{"compound": "triclinic C22H26Cl2N6Pd", "space_group": "P-1, no. 2", "method": "r2SCAN+rVV10", "energy above the ground-state hull [meV/atom]": 235, "cohesive energy E_c [eV/atom]": 4.72, "calculated density [g/cc]": 1.68}
{"compound": "triclinic C12H11Cl2N3Zn", "space_group": "P-1, no. 2", "method": "r2SCAN+rVV10 shifted to the HSE06 gap", "long-wavelength index of refraction": 2.10, "high-frequency dielectric constant ε_∞": 4.39, "long-wavelength birefringence": 1.054, "optical anisotropy Δn (589 nm)": 3.243, "photon energy at which the direct absorption coefficient reaches 1 μm⁻¹ [eV]": 2.11}
{"compound": "monoclinic TbLiP4O12", "space_group": "C2/c, no. 15", "method": "DFT-r2SCAN", "hole effective mass at 4 degrees from the crystallographic c direction [m_0]": 17, "hole effective mass m_h* at 4° from the (100) normal [m_0]": 23, "hole effective mass along b [m_0]": 34}
{"compound": "rhombohedral Zn2Li8Ge3", "space_group": "R-3c, no. 167", "method": "DFT-r2SCAN", "EFG V_zz (Zn) [×10²¹ V/m²]": 9.34, "Zn-site field-gradient asymmetry parameter": 0.00, "modulus of the zinc nuclear quadrupole coupling e²Qq/h [MHz]": 27.6, "maximum zinc nuclear quadrupole resonance (NQR) frequency [MHz]": 8.27, "EFG V_zz (Ge) [×10²¹ V/m²]": 4.95, "Ge-site field-gradient asymmetry parameter": 0.59}
{"compound": "orthorhombic Na2HPO3·5H2O", "space_group": "Pmn21, no. 31", "method": "r2SCAN+rVV10 and r2SCAN", "remark": "signs depend on the cell's orientation", "piezoelectric stress coefficient e15 [C/m2]": -0.01, "piezoelectric stress coefficient e24 [C/m2]": 0.15, "piezoelectric stress coefficient e31 [C/m2]": 0.01, "piezoelectric stress coefficient e32 [C/m2]": 0.11, "piezoelectric stress coefficient e33 [C/m2]": 0.17}
{"compound": "orthorhombic AuLaSrTeSe2", "space_group": "Cmcm, no. 63", "method": "r2SCAN+rVV10", "remark": "elastically unstable", "elastic stiffness constant C44 [GPa]": -9.1, "elastic stiffness constant C55 [GPa]": 22.2, "elastic stiffness constant C66 [GPa]": 24.7}
{"compound": "rhombohedral TiIn3Y3S8", "space_group": "R-3m, no. 166", "system": "electron transport", "method": "r2SCAN + spin-orbit coupling", "remark": "The undoped crystal's own electrons and holes change the coefficient by 10 μV/K or more up to 10²⁰ per cm³ at 300 K, up to 10²⁰ at 600 K and up to 10²¹ at 900 K, and the second set's often at heavier doping and lower temperature too. Those values, of which some even have their sign reversed, hang on the gap, and on giving electrons and holes the same relaxation time. r2SCAN usually makes a gap too narrow. HSE06 gives these bands a gap of 0.30 eV", "peak thermoelectric power factor per relaxation time at 300 K for a thermopower magnitude of 100 μV/K or more [×10¹⁰ W/(m K² s)]": 4.3}
{"compound": "rhombohedral PtMgO3", "space_group": "R3c, no. 161", "method": "DFT-r2SCAN", "main Raman peak position [cm^-1]": 381, "strongest Raman peak area as % of total spectral area": 19, "scattering efficiency of the strongest Raman line [×10⁻⁹ per cm per sr]": 640, "spectrally integrated Raman efficiency (all bands) [×10⁻⁹ per cm per sr]": 3400, "isotropic average of the electronic dielectric tensor": 8.14}
{"compound": "TiMnCoGa", "space_group": "F-43m", "method": "DFT-PBEsol", "net magnetization [μ_B/atom]": 0.23}
{"compound": "LaPd2Ge2", "space_group": "I4/mmm", "method": "DFT-r2SCAN", "maximum phonon energy [meV]": 28}
{"compound": "rutile-type NiF2", "method": "r2SCAN+U", "frequency-pressure slope of the highest phonon mode [cm-1/GPa]": 7.0, "mode Grüneisen parameter of the highest-frequency phonon": 1.62, "minimum of −∂ln ω_i/∂ln V over modes with ω_i ≥ 50 cm-1": -15.3, "elastic bulk modulus [GPa]": 125, "expt.": "bulk modulus = 119 GPa"}
{"compound": "tetragonal ordered LaW2Si0.5Ge1.5C", "space_group": "I4mm, no. 107", "method": "DFT-r2SCAN", "cell volume per atom [Å³ per atom]": 16.8}
{"compound": "tetragonal ZnFe", "space_group": "P4/mmm, no. 123", "method": "r2SCAN+DMFT at 600 K with a fixed double counting, paramagnetic", "charge gap of the paramagnetic DMFT solution [eV]": 0.0, "largest DMFT instantaneous on-site magnetic moment (z component) [μB]": 2.28, "maximum persistent local moment μ_loc (one Cartesian component, paramagnetic DMFT) [μB]": 1.81}
{"compound": "trigonal Zr2InCBi", "space_group": "P-3m1, no. 164", "method": "a learned potential, on slabs that it relaxed and DFT didn't", "average surface energy of the equilibrium crystal shape from slabs relaxed with a machine-learned potential rather than DFT [J m-2]": 0.46, "Wulff area fraction of the main facet family from slabs relaxed with a machine-learning potential but not with DFT [%]": 77, "flatness of the equilibrium crystal shape from slabs relaxed with a machine-learning potential rather than DFT": 6.63, "equilibrium morphology elongation (slabs optimised with an ML potential, not with DFT)": 1, "Wulff shape sphericity (MLIP-relaxed slabs, no DFT relaxation)": 0.53}
{"compound": "monoclinic CuBiKBr6", "space_group": "C2, no. 5", "method": "r2SCAN+U+rVV10", "energy above the ground-state hull [meV/atom]": 55, "calculated density [g/cc]": 4.38, "formation energy E_f calculated with spin–orbit coupling (SOC) [eV/atom]": -0.877}
{"compound": "tetragonal Fe7Ge", "space_group": "I4/mmm, no. 139", "method": "DFT-r2SCAN", "formation enthalpy [eV/atom]": 0.01}